Simulation summary

Crystal & Symmetry & System & Theory & Remark & Result & measured \\
\hline
LiSrBi & P4/nmm & - & DFT-PBEsol & - & rise of pressure for each kelvin at fixed volume and 300 K by PBEsol 1.84 MPa/K & - \\
diberyllium carbide & Fm-3m & pressure: 10 GPa & PET-OMAD-S (machine-learned potential) & - & mean lattice thermal conductivity at 300 K 135.8 W/(m K); mean lattice thermal conductivity at 300 K with a single isotope of each element 138.1 W/(m K) & Be2C (CaF2 type, Fm-3m) at ambient pressure: thermal conductivity 21 W/(m K) \\
NiCeGe & P6$_{3}$/mmc & - & DFT-r2SCAN & the magnetic order is undecided & largest atomic moment 0.40 μB; magnetisation 0.00 T; lead of parallel spins over the best other order -2 meV per magnetic atom & - \\
weberite-type TaSm$_{3}$O$_{7}$ & C222$_{1}$ & - & DFT-r2SCAN & - & shear modulus 82 GPa; Young's modulus 207 GPa & - \\
TlCu2Te2 & I4/mmm & - & r²SCAN+rVV10, for the best-conducting or the mean polarisation & - & energy of the lowest plasmon for the best-conducting or the mean polarisation 1.54 eV & - \\
NaLiSe & F-43m & - & HSE06@PBE & - & theoretical band gap 3.47 eV & - \\
MoWCSi & P3m1 & - & DFT-PBEsol & - & bulk modulus 287 GPa & - \\
4H-SiC:Al ([Al] = 10^18.34 cm⁻³, growth temperature 1500 °C, anion share 1) & - & - & r²SCAN & an upper limit & log10 of the compensating charge per cm³ 12 & - \\
Sn$_{2}$Al$_{3}$Zn$_{3}$Li$_{12}$ & Imm2 & - & DFT-PBEsol & - & net moment 0.00 μB/atom & - \\
rock-salt scandium(III) nitride & Fm-3m & (110)-oriented surface, film 9.6 angstroms in thickness & DFT-PBE & - & surface electron affinity 2.92 eV & - \\
CrLaOSe$_{2}$ & C2/m & - & DFT-r2SCAN & the magnetic order is undecided & largest atomic moment 2.95 μB; magnetisation 0.00 T; size of the spin polarisation at Fermi level 0.0 %; lead of parallel spins over the best other order -4 meV per magnetic atom & - \\
NaK$_{2}$BP$_{2}$ & C2/m & - & DFT-HSE06 & - & theoretical least direct gap 2.60 eV & - \\
Sr$_{2}$H$_{3}$I & P-3m1 & Se dopant on an I site, substituted fraction x = 1/4 & PBE+D3 & doubtful: it includes the strain energy of another functional's geometry & substitution energy 1.21 eV & - \\
Cs2FeO2F & C2221 & - & DFT-PBE & - & volume 25.3 Å³/atom & - \\
φ-AgIn2 & I4/mcm & +1% biaxial strain in the (001) plane & DFT-PBEsol & - & resistivity times mean free path, ρλ (along c) 9.465 10⁻¹⁶ Ω m²; mean in-plane stress, positive in tension 1.152 GPa & - \\
α-zirconium & - & +1% (0001) biaxial strain & EAM (force field) & - & volume 23.7 Å³/atom & unstrained Zr (P63/mmc): volume 23.28 Å³/atom (diffraction) \\
Pb$_{2}$TcZr$_{6}$ & P-62m & - & linear response in PBEsol & - & electron-phonon coupling λ 0.76 & - \\
Fe$_{4}$Mn$_{2}$BP$_{2}$ & Amm2 & - & DFT-PBE & - & energy of formation -0.45 eV/atom & - \\
IrAsTe & P213 & - & r²SCAN+rVV10 & - & density 11.09 g/cm³; energy above competing phases -65 meV/atom; cohesive energy 4.90 eV/atom & IrAsTe (pyrite type, Pa-3): density 11.19 g/cm³ (298 K, X-ray density) \\
TaScC$_{2}$ & P4/mmm & - & DFT-PBEsol & - & phonon-limited resistivity at 300 K 21.1 μΩ cm & - \\
CrCs$_{2}$Se$_{2}$ & Ibam & double counting: following, kelvin: 600 & PBEsol+DMFT at 600 K & - & magnetic ions' share of the states at the poorer edge of the gap by DMFT, taken as 0 if there is no gap or a wide band sets it 0.0 % & - \\
lithium dihydrogen arsenate & Fdd2 & - & a switching path (energies and Berry phases in r²SCAN+rVV10) & - & ideal switching field 4.9 MV/cm & - \\
Ir$_{2}$CaSi$_{2}$ & I4/mmm & wavelength: 800, thickness: 10 & PBEsol, from the optical spectrum & - & plasma energy of the free electrons 4.50 eV & - \\
Ti$_{2}$LuB$_{2}$O & Cmmm & - & DFT-PBE & - & density 7.44 g/cm³; energy above competing phases 78 meV/atom; cohesive energy 6.52 eV/atom; states at Fermi level 0.24 per eV per atom & - \\